crystal  symmetry  case  method  remark  maximum zone-center phonon frequency (no LO-TO splitting) [cm⁻¹]  lab value
chalcopyrite AgGaS2  I-42d  +0.75% uniaxial strain along [001]  PBEsol  without LO-TO splitting  351  unstrained AgGaS2 (I-42d): highest zone-centre phonon 368 cm⁻¹ (a transverse E mode)
octalithium silicate (Li8SiO6)  #185  -  r2SCAN  without LO-TO splitting  936  -